compound, symmetry, system, functional, result, experiment
YMgNi4Sn2, R-3m, -, r2SCAN, ratio of absorption cross-section to particle volume for a small sphere suspended in water at wavelengths of 400 to 700 nm 24 μm²/μm³; ratio of absorption cross-section to particle volume for a small sphere suspended in water at wavelengths of 700 to 1350 nm 6.8 μm²/μm³, -
Sr2AgZn3, Cm, -, r2SCAN, "resistivity × MFP, worst axis 21.3 ×10⁻¹⁶ Ω m²", -
LaCN2F, Cmcm, -, PBEsol, mean electronic dielectric constant ε∞ 4.435; n∞ (orientational average) 2.106, -
chalcopyrite AgGaTe2, -, -, r2SCAN, cell volume per atom 30.7 Å^3/atom, volume 29.51 Å³/atom (diffraction)
ordered LaIr2Sn0.5Ge1.5, P-4m2, -, r2SCAN, intraband plasma frequency 3.79 eV; root-mean-square Fermi velocity 4.79 ×10⁵ m/s; λ × ρ0 17.4 ×10⁻¹⁶ Ω m²; minimum plasma frequency 2.30 eV; largest principal plasma frequency 4.35 eV; resistivity × MFP along the best axis 13.5 ×10⁻¹⁶ Ω m², -
cubic Hf3N4, I-43d, -, "r²SCAN, corrected for spin-orbit coupling", heat of formation -1.78 eV/atom, -
CaMgIn3, I-4m2, -, r2SCAN, intraband plasma frequency 4.49 eV; root-mean-square Fermi velocity 9.70 ×10⁵ m/s; λ × ρ0 24.4 ×10⁻¹⁶ Ω m²; minimum plasma frequency 3.27 eV; largest principal plasma frequency 4.99 eV; resistivity × MFP along the best axis 20.1 ×10⁻¹⁶ Ω m², -
TiZrSnS6, Cm, (001) in-plane biaxial strain of +1.6%, HSE06+D3(BJ), computed smallest valence-to-conduction band gap at the same k-point 1.442 eV; E_strained − E_unstrained 3.463 meV per atom; mean in-plane stress (negative in compression) 1.607 GPa, -